Crystal; Symmetry; System; Method; Result; experiment
KF; Fm-3m, #225; -; PBEsol; "mean linear thermal expansion coefficient at 300 K 33.05 10⁻⁶/K; mean Grüneisen parameter at 300 K 1.599; heat capacity at constant pressure at 300 K 49.48 J/(mol K); entropy at 298.15 K 66.52 J/(mol K)"; linear thermal expansion coefficient 31 10⁻⁶/K (rock-salt), Grüneisen parameter 1.5, heat capacity 48.98 J/(mol K) (298.15 K), standard entropy 66.57 J/(mol K) (298 K)
zinc-blende GaAs; F-43m; at 8 GPa; PBEsol; "mean linear thermal expansion coefficient at 300 K 2.466 10⁻⁶/K; mean Grüneisen parameter at 300 K 0.422; heat capacity at constant pressure at 300 K 45.72 J/(mol K); entropy at 298.15 K 63.66 J/(mol K)"; "GaAs (F-43m) at ambient pressure: Grüneisen parameter 0.72 (298 K), standard entropy 15.34 cal/(mol K) (single crystal, 298 K); GaAs (zincblende, F-43m) at ambient pressure: linear thermal expansion coefficient 5.9 10⁻⁶/K (300 K), heat capacity 50.6 J/(mol K) (300 K)"
rock-salt PbSe; -; -; LDA; "mean linear thermal expansion coefficient at 300 K 17.53 10⁻⁶/K; heat capacity at constant pressure at 300 K 50.70 J/(mol K); entropy at 298.15 K 99.56 J/(mol K)"; linear thermal expansion coefficient 19.4 10⁻⁶/K (295 K), heat capacity 50.2 J/(mol K) (298.15 K, evaluated compilation), standard entropy 24.48 cal/(mol K) (clausthalite, 298.15 K)
Mg2Ag2BiSb; P-4m2, #115; -; PET-OMAD-S (machine-learned potential); "mean linear thermal expansion coefficient at 300 K 18.34 10⁻⁶/K; mean Grüneisen parameter at 300 K 1.894; heat capacity at constant pressure at 300 K 149.40 J/(mol K); entropy at 298.15 K 254.28 J/(mol K)"; -
Sc4AsP3; Pm-3m; -; PBEsol; "mean linear thermal expansion coefficient at 300 K 9.637 10⁻⁶/K; mean Grüneisen parameter at 300 K 1.460; heat capacity at constant pressure at 300 K 180.56 J/(mol K); entropy at 298.15 K 196.24 J/(mol K)"; -
rock-salt CaSe; Fm-3m; -; PBEsol; "mean linear thermal expansion coefficient at 300 K 14.68 10⁻⁶/K; mean Grüneisen parameter at 300 K 1.474; heat capacity at constant pressure at 300 K 48.48 J/(mol K); entropy at 298.15 K 69.78 J/(mol K)"; heat capacity 11.5 cal/(mol K) (298.15 K), standard entropy 67 J/(mol K) (single crystal, 298 K)
AlB3N4; P-43m; -; PBE; "mean linear thermal expansion coefficient at 300 K 2.840 10⁻⁶/K; mean Grüneisen parameter at 300 K 0.992; heat capacity at constant pressure at 300 K 89.68 J/(mol K); entropy at 298.15 K 45.520 J/(mol K)"; -